{"formula": "C₂₆H₁₈Br₂N₂Ni", "sg": "P1̄, triclinic", "xc": "r²SCAN+rVV10", "formation enthalpy [eV per atom]": 0.0}
{"formula": "W4Se3Te5", "sg": "Cm", "xc": "rev-vdW-DF2", "formation enthalpy [eV per atom]": -0.2}
{"formula": "La₂Pt₃Sb", "sg": "Fmmm, orthorhombic", "xc": "r2SCAN meta-GGA", "formation enthalpy [eV per atom]": -1.2}
{"formula": "Ca2ZnSi", "sg": "Amm2", "xc": "SCAN", "formation enthalpy [eV per atom]": -0.4}
{"formula": "β-K₂CrO₄", "xc": "BLYP", "remark": "it relaxed far from the starting structure", "formation enthalpy [eV per atom]": -2.2, "measured": "formation enthalpy -1403.7 kJ/mol (298 K)"}
{"formula": "HfZrRu₂N₄", "sg": "P3m1, trigonal", "xc": "DFT-LDA", "remark": "doubtful: it includes the strain energy of another functional's geometry", "formation enthalpy [eV per atom]": -1.0}
{"formula": "PtCuAgSb", "sg": "F-43m", "xc": "SevenNet-0 (machine-learned potential)", "formation enthalpy [eV per atom]": 0.0}
{"formula": "Sr₂Ag₄ZnAl₃", "sg": "P4̄m2, tetragonal", "xc": "r2SCAN meta-GGA", "formation enthalpy [eV per atom]": -0.2}
{"formula": "Ac₄RhPtBr₂", "sg": "P2/m, monoclinic", "xc": "r²SCAN+rVV10", "formation enthalpy [eV per atom]": -1.4}
{"formula": "C₁₀H₁₄O₂", "sg": "P2₁, monoclinic", "xc": "r²SCAN+rVV10", "formation enthalpy [eV per atom]": -0.2}
{"formula": "HgZn3S3Te", "sg": "R3m", "xc": "HSE06 hybrid DFT", "remark": "doubtful: it includes the strain energy of another functional's geometry", "formation enthalpy [eV per atom]": -0.7}
{"formula": "Heusler Co₂FeGa", "xc": "GGA-PBEsol", "formation enthalpy [eV per atom]": -0.2, "measured": "formation enthalpy -103 kJ/mol, or -0.267 eV per atom (at 298 K, by direct synthesis calorimetry)"}
{"formula": "MoPt₂Si₂Ge", "sg": "Pmc2₁, orthorhombic", "xc": "TM", "remark": "doubtful: it includes the strain energy of another functional's geometry", "formation enthalpy [eV per atom]": -0.6}
{"formula": "Mo₂AlRh", "sg": "P4/mmm, tetragonal", "xc": "HSE06 hybrid DFT", "remark": "doubtful: it includes the strain energy of another functional's geometry", "formation enthalpy [eV per atom]": -0.3}
{"formula": "SrC₄O₄·3H₂O", "sg": "P1̄, triclinic", "xc": "r²SCAN+rVV10", "formation enthalpy [eV per atom]": -1.2}
{"formula": "AuBe", "sg": "P2₁3, cubic", "xc": "r2SCAN meta-GGA", "formation enthalpy [eV per atom]": -0.1}
{"formula": "Hf₆AlGaN", "sg": "F4̄3m, cubic", "xc": "PET-OMat-S (machine-learned potential)", "formation enthalpy [eV per atom]": -0.6}
{"formula": "Li₈Mn₃Sn₄O₁₅", "sg": "C2/m, monoclinic", "xc": "r²SCAN+U", "formation enthalpy [eV per atom]": -2.1}
{"formula": "MgSn₂Sb₂", "sg": "I4₁/amd, tetragonal", "xc": "r²SCAN+rVV10", "formation enthalpy [eV per atom]": -0.1}
{"formula": "Sr₄Pt", "sg": "Cmce, orthorhombic", "xc": "r²SCAN+rVV10", "formation enthalpy [eV per atom]": -0.4}
{"formula": "LaY2RhPd2Al3", "sg": "Amm2", "xc": "MACE-MPA-0 (machine-learned potential)", "formation enthalpy [eV per atom]": -0.9}
{"formula": "Rb₂NaP", "sg": "P6₃/mmc, hexagonal", "xc": "GGA-PBEsol", "formation enthalpy [eV per atom]": -0.2}
{"formula": "ScGaS2", "sg": "P63/mmc", "xc": "r2SCAN meta-GGA", "formation enthalpy [eV per atom]": -1.4}
{"formula": "ScGa", "sg": "Cmcm, orthorhombic", "xc": "r²SCAN+rVV10", "formation enthalpy [eV per atom]": -0.7}